Computed values

Measurements on SrF2 (Fm-3m) find a volume of 16.26 Å³/atom (diffraction). Calculations on strontiofluorite (strontium fluoride) with PET-OMAD-S (machine-learned potential) yield a mean atomic volume of 15.9 Å³/atom. With hybrid DFT (HSE06), we obtain for Cs4Au2O (space group I4/mmm) a calculated smallest direct gap of 1.44 eV. Calculations on Li3Ca2MgAs3 (space group R3m) with DFT (r2SCAN) yield a clamped-ion dielectric permittivity ε(∞) of 7.63. With DFT (r2SCAN), we obtain for Pb2VO3F3 (space group Cm) a mean atomic volume of 13.4 Å³/atom. Experiment gives ZnTe (P63mc) a volume of 27.59 Å³/atom (diffraction). With optB86b-vdW, we obtain for wurtzite ZnTe (space group P63mc) a mean atomic volume of 28.8 Å³/atom. With DFT (PBEsol), we obtain for tetragonal TiSiC2 (space group No. 115) (biaxially strained by -1% in the (110) plane) a strain perpendicular to the (110) plane of 1.368 %. With DFT (PBEsol), we obtain for trigonal WMoC(11-20) (space group No. 156) (7.6 Å slab) a mean NN distance of 2.059 Å, a z_max − z_min of the slab's atomic positions of 6.216 Å and a separation of the closest pair of atoms of 2.021 Å. Calculations on copper–tin alloy (Sn content: 0.8%, grain size: 200 nm, boundary type: Σ5(310)) with VASP (PBEsol) with Borisov's relation yield a residual solute concentration in the matrix of 0.744 at%, an E_seg of -0.757 eV and a common logarithm of the failure time tf in hours of 2.09. With PBE+U, we obtain for monoclinic Ca2TiMn2O8 (space group No. 12) a maximum atom-resolved spin moment of 3.086 Bohr magnetons. With PET-OMAD-S (machine-learned potential), we obtain for cubic Re3Ga (space group No. 223) a softest optical mode frequency at q = 0 (negative if unstable) of 62.35 cm-1. Calculations on zinc-blende AlP (space group F-43m) (-0.5% biaxial strain in the (001) plane) with revPBE+D3 yield a conduction-band effective mass of 0.33 m0. Calculations on Al2NP (space group R3m) with DFT (LDA) (remark: without LO-TO splitting) yield a highest phonon wavenumber at q = 0 (without LO–TO splitting) of 654 cm-1. Calculations on cubic MgBe13 (space group No. 226) with DFT (r2SCAN) yield a solar-weighted absorptance of a planar surface of 44 %, a plasmonic quality factor −ε1/ε2 at 555 nm of 0.00, a R(555 nm) of 62 %, a visible light transmission (VLT) at 10 nm film thickness of 12 %, a reflectance difference between polarizations at 555 nm of 0 points and a second-highest principal plasma energy divided by the highest of 1. In experiments on RbNbB2O6 (phase not stated), the refractive index is 1.757 (at 589 nm, least principal value). With an independent-particle absorption spectrum (r²SCAN, shifted to HSE06's gap), we obtain for RbNbB2O6 (space group Pmn21) a 589 nm birefringence of 0.031, an index of refraction at 589 nm of 1.79 and a calculated energy of the absorption threshold above the fundamental gap of 0.64 eV. Experiment gives RbF (Fm-3m) a band gap of 10.3 eV (NaCl structure). With DFT (PBE), we obtain for rock-salt RbF (space group Fm-3m) a calculated VBM–CBM gap of 5.43 eV. Calculations on Cr3O5 (space group C2/c) with DFT (PBE) yield a density of 4.93 g/cm^3, an energy above the convex hull of competing phases of 7 meV/atom and a cohesive energy Ec of 5.44 eV per atom. Experimentally, CaCN2 (R-3m) has a volume of 14.54 Å³/atom (diffraction). With DFT (r2SCAN), we obtain for rhombohedral calcium cyanamide (space group No. 166) a mean atomic volume of 14.6 Å³/atom. With DFT (r2SCAN), we obtain for Hg3S2F2 (space group I213) a ΔHf of -0.90 eV per atom. Calculations on LuIn (space group P4/mmm) with DFT (r2SCAN) yield a K0 of 66 GPa. In the lab, ZrN (Fm-3m) shows a plasma energy of 8.08 eV (film, Drude-Lorentz fit to a published dielectric function). Calculations on rocksalt zirconium mononitride (10 GPa) with DFT (PBEsol) yield a density of electronic states g(E) within roughly 0.2 eV on either side of the Fermi level of 0.313 states/eV per atom, an average electron speed at the Fermi level of 10.69 10⁵ m/s, a Drude plasma energy ħω_p averaged over directions of 9.157 eV and a direction-averaged ρλ of 6.426 10⁻¹⁶ Ω m². Calculations on hexagonal Lu3YB4 (space group No. 187) with DFT (r2SCAN) yield a density of 8.72 g/cm^3, an energy above the convex hull of competing phases of 50 meV/atom, a cohesive energy Ec of 5.76 eV per atom and a DOS(EF) of 0.38 per eV per atom. Calculations on Cs2HgPb (space group Cmcm) with DFT (r2SCAN) yield a net magnetic moment μ of 0.00 μB per atom. In the lab, KCuO2 (Cmcm) shows a volume of 17.39 Å³/atom (diffraction). Calculations on orthorhombic potassium cuprate(III) (space group No. 63) with DFT (r2SCAN) yield a mean atomic volume of 17.3 Å³/atom. With PBE+D3(BJ), we obtain for a nanosheet of hexagonal NbSSe (space group No. 186) (2L) a cleavage energy Ecl of 0.56 J m-2.